{"formula": "rhombohedral ordered Mg0.5Zn0.5Se", "sg": "R3m, rhombohedral", "xc": "DFT-PBEsol", "lowest zone-center optical phonon frequency (negative if imaginary) [cm-1]": 50.76, "⟨ε∞⟩": 6.013, "αV/3 (300 K) [ppm/K]": 6.278, "mode-averaged Grüneisen parameter at T = 300 K": 0.650, "CP(T = 300 K) [J/(mol K)]": 46.78, "S(298.15 K) [J/(mol K)]": 69.34}
{"formula": "Ga3NP2", "sg": "P3m1", "xc": "PET-OMAD-S (machine-learned potential)", "lowest zone-center optical phonon frequency (negative if imaginary) [cm-1]": 67.14, "αV/3 (300 K) [ppm/K]": 6.839, "CTE perpendicular to c at 300 K [ppm/K]": 8.743, "linear thermal expansivity along c at 300 K [ppm/K]": 3.030, "mode-averaged Grüneisen parameter at T = 300 K": 0.952, "CP(T = 300 K) [J/(mol K)]": 127.80}
{"formula": "2H-silver gallium oxide (AgGaO2)", "xc": "DFT-PBEsol", "S(298.15 K) [J/(mol K)]": 90.16}
{"formula": "orthorhombic PuCr2B6", "sg": "Immm, orthorhombic", "xc": "PBEsol, quasi-harmonic to first order, at constant pressure, with the electrons' part, if any", "heat capacity at constant pressure at 300 K by PBEsol [J/(mol K)]": 146.7}
{"formula": "cubic copper (Cu)", "sg": "Fm-3m, cubic", "lab value": "linear thermal expansion coefficient = 16.5 10⁻⁶/K (fcc, 298 K), Grüneisen parameter = 2 (295 K, from tabulated expansion), heat capacity = 24.5 J/(mol K) (solid), standard entropy = 33.15 J/(mol K) (native copper, 298 K)", "xc": "DFT-PBEsol", "αV/3 (300 K) [ppm/K]": 14.14, "mode-averaged Grüneisen parameter at T = 300 K": 2.033, "CP(T = 300 K) [J/(mol K)]": 24.24, "S(298.15 K) [J/(mol K)]": 31.24}
{"formula": "trigonal Al6P5N", "sg": "P31m, trigonal", "xc": "DFT-PBEsol", "⟨ε∞⟩": 8.447, "αV/3 (300 K) [ppm/K]": 2.889, "mode-averaged Grüneisen parameter at T = 300 K": 0.472, "CP(T = 300 K) [J/(mol K)]": 240.1, "S(298.15 K) [J/(mol K)]": 237.8, "polarization-averaged long-wavelength refractive index": 2.906}
{"formula": "CdZnSSe", "sg": "R3m", "xc": "DFT-PBEsol", "lowest zone-center optical phonon frequency (negative if imaginary) [cm-1]": 44.77, "αV/3 (300 K) [ppm/K]": 6.279, "mode-averaged Grüneisen parameter at T = 300 K": 0.685, "CP(T = 300 K) [J/(mol K)]": 94.28, "S(298.15 K) [J/(mol K)]": 146.88}
{"formula": "La3Sc", "sg": "Pm-3m", "xc": "PBEsol, quasi-harmonic to first order, at constant pressure, with the electrons' part, if any", "heat capacity at constant pressure at 300 K by PBEsol [J/(mol K)]": 102.8}
{"formula": "hcp yttrium (Y)", "sg": "P63/mmc, hexagonal", "lab value": "linear thermal expansion coefficient = 10.6 10⁻⁶/K (polycrystal, 295 K, CRC Handbook value), Grüneisen parameter = 1, heat capacity = 26.5 J/(mol K) (α, 298 K), standard entropy = 10.62 cal/(mol K) (SOL-A, 298 K)", "xc": "PET-OMAD-S (machine-learned potential)", "lowest zone-center optical phonon frequency (negative if imaginary) [cm-1]": 94.01, "αV/3 (300 K) [ppm/K]": 6.593, "mode-averaged Grüneisen parameter at T = 300 K": 0.551, "CP(T = 300 K) [J/(mol K)]": 24.54, "S(298.15 K) [J/(mol K)]": 44.93}
{"formula": "rhombohedral Ti3N2H", "sg": "R3m, rhombohedral", "xc": "a learned potential, harmonic, on a structure that the potential relaxed and DFT didn't", "edge ratio ν_high/ν_low of the lowest-lying vibrational band gap predicted by an ML potential (1 for a gapless spectrum)": 1.46, "MLIP zero-point energy E_ZPE [meV atom⁻¹]": 103.3, "vibrational contribution to the entropy at T = 298 K (ML potential) [J/(mol K)]": 76.8}
{"formula": "ThCr2Si2-type ScCo2Si2", "xc": "DFT-PBEsol", "lowest zone-center optical phonon frequency (negative if imaginary) [cm-1]": 196.8, "αV/3 (300 K) [ppm/K]": 7.962, "mode-averaged Grüneisen parameter at T = 300 K": 1.517, "CP(T = 300 K) [J/(mol K)]": 108.75, "S(298.15 K) [J/(mol K)]": 111.35}
{"formula": "monoclinic Li4Ni4FeO9", "sg": "C2/m, monoclinic", "xc": "r²SCAN+U, harmonic, at constant volume", "vibrational heat capacity Cv at 298 K from r2SCAN+U harmonic phonons [J/(mol K)]": 347}
{"formula": "fluorite cadmium fluoride (CdF2)", "sg": "Fm-3m, cubic", "lab value": "linear thermal expansion coefficient = 22 10⁻⁶/K (fluorite, single crystal, 295 K), Grüneisen parameter = 2.45, heat capacity = 66.9 J/(mol K) (298.15 K), standard entropy = 77.4 J/(mol K) (single crystal, 298 K)", "xc": "DFT-PBEsol", "lowest zone-center optical phonon frequency (negative if imaginary) [cm-1]": 223.3, "αV/3 (300 K) [ppm/K]": 18.13, "mode-averaged Grüneisen parameter at T = 300 K": 2.104, "CP(T = 300 K) [J/(mol K)]": 69.51, "S(298.15 K) [J/(mol K)]": 83.37}
{"formula": "calcite-type chromium borate (CrBO3)", "xc": "PET-OMat, quasi-harmonic to first order, at constant pressure (on a structure that the potential relaxed and DFT didn't)", "constant-pressure heat capacity at 300 K from a machine-learning potential [J/(mol K)]": 78.0}
{"formula": "hexagonal LiBaAs", "sg": "P63/mmc, hexagonal", "xc": "DFT-PBEsol", "lowest zone-center optical phonon frequency (negative if imaginary) [cm-1]": 61.94, "αV/3 (300 K) [ppm/K]": 14.84, "CTE perpendicular to c at 300 K [ppm/K]": 19.61, "linear thermal expansivity along c at 300 K [ppm/K]": 5.291, "mode-averaged Grüneisen parameter at T = 300 K": 1.182, "CP(T = 300 K) [J/(mol K)]": 70.71}
{"formula": "tetragonal GaBSb2", "sg": "P-4m2, tetragonal", "xc": "PET-OMAD-S (machine-learned potential)", "lowest zone-center optical phonon frequency (negative if imaginary) [cm-1]": 80.32, "αV/3 (300 K) [ppm/K]": 5.363, "CTE perpendicular to c at 300 K [ppm/K]": 5.350, "linear thermal expansivity along c at 300 K [ppm/K]": 5.390, "mode-averaged Grüneisen parameter at T = 300 K": 0.703, "CP(T = 300 K) [J/(mol K)]": 87.92}
{"formula": "orthorhombic In(SH)S", "sg": "Pmn21, orthorhombic", "xc": "a learned potential, harmonic, on a structure that the potential relaxed and DFT didn't", "edge ratio ν_high/ν_low of the lowest-lying vibrational band gap predicted by an ML potential (1 for a gapless spectrum)": 1.11, "MLIP zero-point energy E_ZPE [meV atom⁻¹]": 82.8, "vibrational contribution to the entropy at T = 298 K (ML potential) [J/(mol K)]": 102.4}
{"formula": "trigonal magnesium bismuthide (Mg3Bi2)", "xc": "DFT-PBEsol", "lowest zone-center optical phonon frequency (negative if imaginary) [cm-1]": 54.37, "αV/3 (300 K) [ppm/K]": 18.45, "CTE perpendicular to c at 300 K [ppm/K]": 17.75, "linear thermal expansivity along c at 300 K [ppm/K]": 19.85, "mode-averaged Grüneisen parameter at T = 300 K": 1.542, "CP(T = 300 K) [J/(mol K)]": 122.70}
{"formula": "half-Heusler yttrium palladium bismuthide (YPdBi)", "sg": "F-43m, cubic", "xc": "PET-OMAD-S (machine-learned potential)", "lowest zone-center optical phonon frequency (negative if imaginary) [cm-1]": 128.6, "αV/3 (300 K) [ppm/K]": 11.98, "mode-averaged Grüneisen parameter at T = 300 K": 1.821, "CP(T = 300 K) [J/(mol K)]": 74.04, "S(298.15 K) [J/(mol K)]": 122.76}
{"formula": "trigonal ordered Mg0.5Cd0.5Se", "sg": "P3m1, trigonal", "xc": "PET-OMAD-S (machine-learned potential)", "S(298.15 K) [J/(mol K)]": 78.48}
{"formula": "w-boron nitride (BN)", "lab value": "linear thermal expansion coefficient = 2.7 10⁻⁶/K (wurtzite (w-BN)), linear thermal expansion coefficient = 2.3 10⁻⁶/K (wurtzite, in the basal plane, 300 K), linear thermal expansion coefficient = 2.6 10⁻⁶/K (wurtzite, along c, 300 K), heat capacity = 16.51 J/(mol K) (w-BN (wurtzite), 300 K)", "xc": "PET-OMAD-S (machine-learned potential)", "lowest zone-center optical phonon frequency (negative if imaginary) [cm-1]": 446.0, "αV/3 (300 K) [ppm/K]": 1.838, "CTE perpendicular to c at 300 K [ppm/K]": 1.580, "linear thermal expansivity along c at 300 K [ppm/K]": 2.353, "mode-averaged Grüneisen parameter at T = 300 K": 0.836, "CP(T = 300 K) [J/(mol K)]": 17.088}
{"formula": "orthorhombic lithium metaborate (LiBO2)", "sg": "Pna21, orthorhombic", "lab value": "LiBO2 (monoclinic, P21/c): standard entropy = 51.7 J/(mol K) (298 K)", "xc": "a learned potential, harmonic, on a structure that the potential relaxed and DFT didn't", "edge ratio ν_high/ν_low of the lowest-lying vibrational band gap predicted by an ML potential (1 for a gapless spectrum)": 1, "MLIP zero-point energy E_ZPE [meV atom⁻¹]": 117.2, "vibrational contribution to the entropy at T = 298 K (ML potential) [J/(mol K)]": 32.8}
{"formula": "rhombohedral RbKPb2O3", "sg": "R32, rhombohedral", "xc": "a learned potential, harmonic, on a structure that the potential relaxed and DFT didn't", "edge ratio ν_high/ν_low of the lowest-lying vibrational band gap predicted by an ML potential (1 for a gapless spectrum)": 1.56, "MLIP zero-point energy E_ZPE [meV atom⁻¹]": 35.9, "vibrational contribution to the entropy at T = 298 K (ML potential) [J/(mol K)]": 257.6}
{"formula": "PbGeSeTe", "sg": "R3m", "xc": "PET-OMAD-S (machine-learned potential)", "lowest zone-center optical phonon frequency (negative if imaginary) [cm-1]": 47.31, "αV/3 (300 K) [ppm/K]": 23.71, "mode-averaged Grüneisen parameter at T = 300 K": 1.932, "CP(T = 300 K) [J/(mol K)]": 102.20, "S(298.15 K) [J/(mol K)]": 195.84}
{"formula": "trigonal LiCdI3", "sg": "P3m1, trigonal", "xc": "r²SCAN+rVV10, harmonic", "r2SCAN first phonon gap ω_top/ω_bottom (no gap = 1)": 1.58, "E_ZPE (r2SCAN) [meV atom⁻¹]": 22.1, "phonon entropy at 298 K calculated with r2SCAN [J/(mol K)]": 241.0, "harmonic heat capacity at 298 K by r2SCAN [J/(mol K)]": 119.0}
{"formula": "rock-salt potassium chloride (KCl)", "lab value": "linear thermal expansion coefficient = 36 10⁻⁶/K (293 to 333 K), Grüneisen parameter = 1.49 (NaCl structure, 298 K, thermodynamic), heat capacity = 12.31 cal/(mol K) (298 K), standard entropy = 82.59 J/(mol K) (sylvite, 298 K)", "xc": "DFT-PBEsol", "αV/3 (300 K) [ppm/K]": 36.48, "mode-averaged Grüneisen parameter at T = 300 K": 1.571, "CP(T = 300 K) [J/(mol K)]": 51.02, "S(298.15 K) [J/(mol K)]": 82.28}
{"formula": "A15 Mo3Si", "sg": "Pm-3n", "lab value": "linear thermal expansion coefficient = 6.98 10⁻⁶/K (A15, 298 to 1273 K), heat capacity = 93.12 J/(mol K) (295.99 K), standard entropy = 106.3 J/(mol K) (single crystal, 298 K)", "xc": "PET-OMAD-S (machine-learned potential)", "lowest zone-center optical phonon frequency (negative if imaginary) [cm-1]": 148.6, "αV/3 (300 K) [ppm/K]": 5.587, "mode-averaged Grüneisen parameter at T = 300 K": 1.609, "CP(T = 300 K) [J/(mol K)]": 89.92, "S(298.15 K) [J/(mol K)]": 97.96}
{"formula": "cubic ordered Cs0.25K0.75Cl", "sg": "Pm-3m, cubic", "xc": "DFT-PBEsol", "⟨ε∞⟩": 2.407, "αV/3 (300 K) [ppm/K]": 40.92, "mode-averaged Grüneisen parameter at T = 300 K": 1.753, "CP(T = 300 K) [J/(mol K)]": 52.04, "S(298.15 K) [J/(mol K)]": 92.90, "polarization-averaged long-wavelength refractive index": 1.552}
{"formula": "body-centered cubic sodium (Na)", "case": "under 6 GPa", "lab value": "Na (Im-3m) at ambient pressure: linear thermal expansion coefficient = 71 10⁻⁶/K (253 to 373 K), Grüneisen parameter = 1.25 (293 K, from expansion), heat capacity = 6.7 cal/(mol K) (298 K), standard entropy = 12.2 cal/(mol K) (298 K, heat capacity integration)", "xc": "DFT (LDA)", "αV/3 (300 K) [ppm/K]": 18.09, "mode-averaged Grüneisen parameter at T = 300 K": 0.920, "CP(T = 300 K) [J/(mol K)]": 24.62, "S(298.15 K) [J/(mol K)]": 39.13}
{"formula": "half-Heusler LuAuSn", "xc": "DFT-PBEsol", "lowest zone-center optical phonon frequency (negative if imaginary) [cm-1]": 132.1, "αV/3 (300 K) [ppm/K]": 10.34, "mode-averaged Grüneisen parameter at T = 300 K": 1.739, "CP(T = 300 K) [J/(mol K)]": 74.25, "S(298.15 K) [J/(mol K)]": 126.51}
{"formula": "2H-LiNbS2", "sg": "P63/mmc, hexagonal", "xc": "r²SCAN, quasi-harmonic to first order, at constant pressure", "r2SCAN-calculated heat capacity Cp at 300 K [J/(mol K)]": 87.2}
{"formula": "Ni3Be2Zn", "sg": "P4/mmm", "xc": "PBEsol, harmonic, at constant volume", "harmonic Cv(298 K) from PBEsol [J/(mol K)]": 124.2}